ZrNi2Cd3 (P6/mmm) by DFT-PBEsol => ΔH_f 0.07 eV per atom
BiSc4Te3 (P-6m2) by r2SCAN+rVV10 => ΔH_f -1.25 eV per atom
AuGaTeSe (I212121) by DFT-PBEsol => ΔH_f -0.22 eV per atom
La2Pt2Zn (P4/mbm) by DFT-r2SCAN => ΔH_f -1.01 eV per atom
YBi7Au8O24 (Pm) by DFT-r2SCAN => ΔH_f -0.92 eV per atom
HfTi5C6 (C2/m) by DFT-r2SCAN => ΔH_f -0.97 eV per atom
Sr2TcO4 (I4/mmm) by DFT-r2SCAN => ΔH_f -2.62 eV per atom
UAs2 (Pnma) by DFT-r2SCAN => ΔH_f -0.85 eV per atom; vs lab value: UAs2 (P4/nmm): formation enthalpy = -251 kJ/mol (298 K)
B2C18O4F12 (P21/c) by DFT-r2SCAN => ΔH_f -1.09 eV per atom
YCu3Sb3 (P4/nmm) by r2SCAN+rVV10 => ΔH_f -0.37 eV per atom
MgSb2O6 (P42/mnm) by DFT-r2SCAN => ΔH_f -1.95 eV per atom; vs lab value: formation enthalpy = -1733 kJ/mol (at 298 K, from the Gibbs energy and entropy)
Cu6MgGe (Amm2) by DFT-PBEsol => ΔH_f -0.03 eV per atom
CoSbTe (P213) by r2SCAN+rVV10 => ΔH_f -0.16 eV per atom
CuSnBiTe3 (P21/m) by PET-OMAD-S (machine-learned potential) => ΔH_f -0.15 eV per atom
K3Ag2PbCl9 (P-3m1) by r2SCAN+rVV10 => ΔH_f -1.43 eV per atom
CaZr5N6 (C2/m) by DFT-r2SCAN => ΔH_f -1.88 eV per atom
HfAgZn2 (Cmcm) by DFT-r2SCAN => ΔH_f -0.09 eV per atom
NaBCl4 (Cmcm) by DFT-PBEsol => ΔH_f -1.29 eV per atom
Ni3Pd2Ag3 (C2) by MACE-MPA-0 (machine-learned potential) => ΔH_f 0.18 eV per atom
Ni2AlSi (Fm-3m) by DFT-PBEsol => ΔH_f -0.59 eV per atom
GaAl4P2N3 (C2) by rSCAN (remark: doubtful: it includes the strain energy of another functional's geometry) => ΔH_f -0.99 eV per atom
KCaLaF6 (Cmcm) by DFT-r2SCAN => ΔH_f -4.06 eV per atom
TiNbSe4 (C2/m) by r2SCAN+rVV10 => ΔH_f -1.13 eV per atom
Ti6Mn5Ru (Immm) by DFT-r2SCAN => ΔH_f -0.24 eV per atom
ordered BaHf0.5Ti0.5RhP2 (C222) by AM05 => ΔH_f -1.09 eV per atom
Co4Ni (Immm) by DFT-HSE06 (remark: doubtful: the cell isn't fully relaxed) => ΔH_f -0.17 eV per atom
Rb2LiTlI4 (P2/m) by SevenNet-0+D3(BJ) (machine-learned potential) => ΔH_f -1.45 eV per atom
La2Ni3RhSb4 (P-4m2) by DFT-r2SCAN => ΔH_f -0.78 eV per atom
CoPdZn2 (P4/mmm) by PET-OMat-S (machine-learned potential) => ΔH_f -0.26 eV per atom
Sb4As2Te3 (Cm), without spin polarization by r2SCAN+rVV10 => ΔH_f -0.07 eV per atom
ordered Ta0.5Nb1.5V3Al (R3m) by BEEF-vdW => ΔH_f -0.14 eV per atom
NbSi5C4Ge2 (P3m1) by DFT-HSE06 => ΔH_f 0.23 eV per atom